Compound  Symmetry  Functional  Remark  Result  experiment
ordered In<sub>0.125</sub>Ga<sub>0.875</sub>N  Cm  r2SCAN  -  volume at 300 K 11.96 Å³/atom; density at 300 K 6.20 g/cm³; static bulk modulus 187 GPa; bulk modulus at 0 K 182 GPa; bulk modulus at 300 K 181 GPa; heat capacity at constant pressure at 300 K 36.0 J/(mol K)  -
RhCu5  P2/m  PBEsol+DMFT  -  electronic heat capacity coefficient γ 7.572 mJ/(mol K²)  -
PdMg<sub>4</sub>Sr  Pmma  r2SCAN  -  energy above hull 3 meV/atom; cohesive energy 2.44 eV/atom; states at Fermi level 0.52 per eV per atom; unenhanced Sommerfeld coefficient 7.32 mJ/(mol K²); density 3.23 g/cm³  -
Ga<sub>2</sub>RhTa  P4/mmm  r2SCAN  -  energy above hull 104 meV/atom; cohesive energy 5.21 eV/atom; states at Fermi level 0.32 per eV per atom; unenhanced Sommerfeld coefficient 3.04 mJ/(mol K²); density 11.82 g/cm³; formation energy with spin-orbit coupling -0.439 eV/atom  -
PdRhCo  P3m1  r2SCAN  -  energy above hull 61 meV/atom; cohesive energy 4.72 eV/atom; states at Fermi level 0.69 per eV per atom; unenhanced Sommerfeld coefficient 4.89 mJ/(mol K²); density 11.04 g/cm³  -
AgYSi  P2<sub>1</sub>/m  r2SCAN  -  energy above hull 0.0 meV/atom; cohesive energy 4.52 eV/atom; states at Fermi level 0.09 per eV per atom; unenhanced Sommerfeld coefficient 0.63 mJ/(mol K²); density 6.23 g/cm³  -
ZnMg<sub>2</sub>Ca<sub>2</sub>  C2/c  r2SCAN  -  energy above hull 59 meV/atom; cohesive energy 1.93 eV/atom; states at Fermi level 0.67 per eV per atom; unenhanced Sommerfeld coefficient 7.85 mJ/(mol K²); density 2.35 g/cm³  -
IrCr<sub>2</sub>  Fd-3m  PBEsol+DMFT  -  electronic heat capacity coefficient γ 6.591 mJ/(mol K²)  -
MnCuTeSe  R3m  r2SCAN+rVV10  -  energy above hull 82 meV/atom; cohesive energy 3.62 eV/atom; states at Fermi level 0.45 per eV per atom; unenhanced Sommerfeld coefficient 4.28 mJ/(mol K²); density 5.49 g/cm³; formation energy with spin-orbit coupling -0.415 eV/atom  -
Pt<sub>4</sub>IrCo  Cmmm  PBEsol+DMFT  -  electronic heat capacity coefficient γ 54.072 mJ/(mol K²)  -
TiYSbO<sub>6</sub>  P-31c  r2SCAN  -  isochoric heat capacity (50 K) 21.6 J/(mol K); isochoric heat capacity (100 K) 62.1 J/(mol K); isochoric heat capacity (200 K) 128.7 J/(mol K); isochoric heat capacity (298 K) 166.5 J/(mol K); isochoric heat capacity (600 K) 207.0 J/(mol K); isochoric heat capacity (1000 K) 217.8 J/(mol K)  -
amorphous Ge89Ti11 oxide  -  r2SCAN+rVV10  a learned potential made the glass  vibrational entropy at 300 K 2.33 k_B per atom; zero-point energy 78.7 meV/atom  -
AgFeLa<sub>2</sub>N  P4/mmm  r2SCAN  -  energy above hull 71 meV/atom; cohesive energy 4.69 eV/atom; states at Fermi level 0.67 per eV per atom; unenhanced Sommerfeld coefficient 7.95 mJ/(mol K²); density 7.18 g/cm³  -
Ga<sub>2</sub>Mg<sub>3</sub>Ba<sub>4</sub>  C2/m  r2SCAN  -  energy above hull 69 meV/atom; cohesive energy 2.31 eV/atom; states at Fermi level 0.65 per eV per atom; unenhanced Sommerfeld coefficient 13.86 mJ/(mol K²); density 3.86 g/cm³  -
CrBiTeO<sub>6</sub>  P-31c  r2SCAN+U  -  isochoric heat capacity (50 K) 28.8 J/(mol K); isochoric heat capacity (100 K) 66.6 J/(mol K); isochoric heat capacity (200 K) 129.6 J/(mol K); isochoric heat capacity (298 K) 167.4 J/(mol K); isochoric heat capacity (600 K) 207.0 J/(mol K); isochoric heat capacity (1000 K) 217.8 J/(mol K)  -
Ca9In4H  I4/m  r2SCAN  -  energy above hull 8 meV/atom; cohesive energy 2.66 eV/atom; states at Fermi level 0.68 per eV per atom; unenhanced Sommerfeld coefficient 22.5 mJ/(mol K²); density 3.25 g/cm³  -
InIr<sub>4</sub>Y  F-43m  r2SCAN  -  energy above hull 71 meV/atom; cohesive energy 6.27 eV/atom; states at Fermi level 0.96 per eV per atom; unenhanced Sommerfeld coefficient 13.62 mJ/(mol K²); density 15.48 g/cm³; formation energy with spin-orbit coupling -0.452 eV/atom  -
titanium nitride (TiN)  Pm-3m  PBEsol  -  lowest optical phonon at the zone centre (negative if imaginary) 194.4 cm⁻¹; mean linear thermal expansion coefficient at 300 K 7.809 10⁻⁶/K; mean Grüneisen parameter at 300 K 1.719; heat capacity at constant pressure at 300 K 41.98 J/(mol K); entropy at 298.15 K 39.00 J/(mol K)  TiN (Fm-3m): linear thermal expansion coefficient = 9.35 10⁻⁶/K (298 to 1373 K), heat capacity = 37.1 J/(mol K) (298 K), standard entropy = 30.3 J/(mol K) (298 K)
Sc2NiTl  P4/mmm  PBEsol+DMFT  -  electronic heat capacity coefficient γ 5.568 mJ/(mol K²)  -
Al<sub>2</sub>AuRh  P4/mmm  r2SCAN  -  energy above hull 76 meV/atom; cohesive energy 4.72 eV/atom; states at Fermi level 0.35 per eV per atom; unenhanced Sommerfeld coefficient 3.28 mJ/(mol K²); density 10.05 g/cm³; formation energy with spin-orbit coupling -0.721 eV/atom  -
Tl2NiAs4Se8  P-1  r2SCAN+rVV10, harmonic  -  ratio of the lowest phonon gap's upper edge to its lower (1 if there is no gap) by r2SCAN 1.14; zero-point energy by r2SCAN 24.3 meV per atom; vibrational entropy at 298 K by r2SCAN 652 J/(mol K)  -
MgPdCu  Cm  r2SCAN  -  energy above hull 82 meV/atom; cohesive energy 3.63 eV/atom; states at Fermi level 0.23 per eV per atom; unenhanced Sommerfeld coefficient 1.65 mJ/(mol K²); density 7.49 g/cm³  -
AgMnF5  C2/c  r2SCAN+U  -  energy above hull 2 meV/atom; states at Fermi level 0.19 per eV per atom; unenhanced Sommerfeld coefficient 3.22 mJ/(mol K²); density 4.38 g/cm³  -
Al<sub>3</sub>NiPt<sub>2</sub>Hf<sub>3</sub>  P-62m  PBEsol+DMFT  -  electronic heat capacity coefficient γ 4.905 mJ/(mol K²)  -